First-principles data

r²SCAN predicts that Ca<sub>4</sub>Ag<sub>3</sub>Zn (space group Pmm2) has a closest Ag–Zn contact distance of 2.74 angstrom, a closest Ag–Ag contact distance of 2.83 angstrom, a closest Ca–Ag contact distance of 3.14 angstrom and a closest Ca–Zn contact distance of 3.15 angstrom.
HSE06 + spin-orbit coupling gives holes in BiMgO3 (space group Pnma) a thermopower at 900 K for a doping level of 1e+18 cm⁻³ of 10 μV K⁻¹, a thermopower at 900 K for a doping level of 1e+19 cm⁻³ of 10 μV K⁻¹, a thermopower at 900 K for a doping level of 1e+20 cm⁻³ of 12 μV K⁻¹ and a thermopower at 900 K for a doping level of 1e+21 cm⁻³ of 29 μV K⁻¹.
r²SCAN predicts that TiMn2As4 (space group C2/m) has a Ti 3d PDOS at E<sub>F</sub> (states/eV/Ti atom) of 1.01, a Mn 3d PDOS at E<sub>F</sub> (states/eV/Mn atom) of 0.39, an As 4s PDOS at E<sub>F</sub> (states/eV/As atom) of 0.022 and an As 4p PDOS at E<sub>F</sub> (states/eV/As atom) of 0.23.
r²SCAN gives NaSr<sub>3</sub>TaO<sub>6</sub> (space group R-3c) a √⟨u_c²⟩ of O at 298 K of 0.083 angstrom and a root mean square atomic displacement (O, ⊥ c, 298 K) of 0.090 angstrom.
HSE06 predicts that Cs<sub>3</sub>InO<sub>3</sub> (space group P2<sub>1</sub>/c) has a volume of 25.7 Å³ per atom.
r²SCAN gives SrMgNiH<sub>4</sub> (space group P2<sub>1</sub>3) a volume of 11.6 Å³ per atom. In experiments on it, the volume is 11.71 Å³/atom (diffraction).
r2SCAN+D3 predicts that non-crystalline Te-Si-Ge (20 at.% Si and 8 at.% Ge, balance Te) (remark: a learned potential made the glass) has a computed bandgap energy with band tails omitted of 1.125 eV.
r2SCAN+rVV10 gives RhSnS<sub>4</sub> (space group C2/m) a real part of the dielectric constant at a wavelength of 633 nm of 8.7 and an ε<sub>2</sub> at 633 nm of 1.6.
r2SCAN+rVV10 predicts that TlCdSbBr<sub>6</sub> (space group P312) has a reciprocal of the direction-averaged inverse hole effective mass of 1.943 mₑ.
r2SCAN+rVV10 gives non-crystalline lanthanum silicon oxide (La<sub>0.73</sub>Si<sub>0.27</sub>O<sub>1.635</sub>) (remark: a learned potential made the glass) a ρ of 5.505 g/cm³, a modulus of elasticity in tension of 76.059 GPa, a ⟨CN_cation⟩ of 6.239, a mean bond length of 2.353 angstrom and an energy of formation from the elements of -3.580 eV atom⁻¹.
r2SCAN+rVV10 predicts that cubic ThSe(100) on a cubic PbSe(100) substrate has a smallest cross-interface atomic separation of 3.03 angstrom and an interface dipole potential step ΔV of -0.687 eV.
PBEsol predicts that MgVO3 (space group Cmcm) (+2.4% biaxial strain in the (100) plane) has an electron effective mass m* of 2.17 mₑ.
r2SCAN+rVV10 predicts that HfZrSeS<sub>5</sub> (space group Pm) (at 300 K) has a median phonon mean free path for heat conduction of 69 nm, a median speed of heat-carrying phonons of 2.4 km s⁻¹ and a median phonon lifetime (heat-carrying modes) of 24 ps.
HSE06 gives Ti<sub>4</sub>ZrN<sub>4</sub> (space group I4/m) (-3% biaxial strain in the (001) plane) a computed energy gap of 0.00 eV.
r²SCAN predicts that Sr<sub>2</sub>PaVS<sub>6</sub> (space group P2<sub>1</sub>/c) has a magnitude of m<sub>s</sub>(V) with SOC of 1.70 μ_B and a total spin magnetization with SOC of 2.00 μB per formula unit.
r2SCAN+rVV10 with HSE06 band edges predicts that a bilayer with ZrNI on top of ZrNBr (remark: this method failed a lab check: barrier for holes) has a valence band offset of ZrNBr with respect to ZrNI of -1.64 eV.
PET-OMat-S (machine-learned potential) gives NbAu<sub>2</sub> (space group Immm) a lowest optical phonon frequency at Γ (imaginary shown as negative) of 74.20 cm^-1.
r2SCAN with HSE06 band edges predicts that Mg on Al's site in ScAl3C3 (space group P63/mmc) (site 4f at 1/3 2/3 0.63, in the growth that favours it most) has an E<sub>f</sub>(q = 0, E<sub>F</sub> = E<sub>VBM</sub>) of 1.04 eV and an E<sub>f</sub>(q = -1, E<sub>F</sub> = E<sub>VBM</sub>) of 1.04 eV.
r²SCAN gives CoSbS2 (space group R-3m) a stiffness coefficient c<sub>11</sub> of 169 GPa, a stiffness coefficient c<sub>12</sub> of 72.4 GPa, a stiffness coefficient c<sub>13</sub> of 38.1 GPa, a stiffness coefficient c<sub>33</sub> of 217 GPa, a stiffness coefficient c<sub>44</sub> of 9.8 GPa and a stiffness coefficient c<sub>14</sub> of 3.5 GPa.
r2SCAN+rVV10 predicts that Cs<sub>4</sub>HTeI (space group I4mm) has an electron effective mass m* of 0.43 mₑ.
r2SCAN+U predicts that Li<sub>5</sub>V(PO<sub>4</sub>)<sub>2</sub>F<sub>2</sub> (space group P2<sub>1</sub>/c) has an occupation n_3d per V atom of 3.1, a centre of gravity of the occupied V 3d states with respect to the top of the valence band of -2.05 eV, an occupation n_3p per P atom of 1.1, a centre of gravity of the occupied P 3p states with respect to the top of the valence band of -6.34 eV, an occupation n_2p per O atom of 5.1 and a centre of gravity of the occupied O 2p states with respect to the top of the valence band of -4.07 eV.
PBEsol gives ordered Sr<sub>1.5</sub>Ca<sub>0.5</sub>Li (space group P4/mmm) a lowest optical phonon frequency at Γ (imaginary shown as negative) of 48.44 cm^-1, a phonon contribution to the basal-plane electrical resistivity at 300 K of 19.11 uOhm cm, a ρ<sub>ph</sub>(300 K) along c of 23.98 uOhm cm, an electron-phonon coupling constant λ of 0.245 and an electronic MFP λ<sub>e</sub> (T = 300 K) of 10.91 nm.
r2SCAN+U gives the (100) surface of CuMnO2 (space group C2/m) a surface energy σ of 0.43 J/m^2.
HSE06 + spin-orbit coupling gives electrons in CaHfO3 (space group R-3) a thermopower at 600 K for a doping level of 1e+18 cm⁻³ of -528 μV K⁻¹, a thermopower at 600 K for a doping level of 1e+19 cm⁻³ of -335 μV K⁻¹, a thermopower at 600 K for a doping level of 1e+20 cm⁻³ of -184 μV K⁻¹ and a thermopower at 600 K for a doping level of 1e+21 cm⁻³ of -146 μV K⁻¹.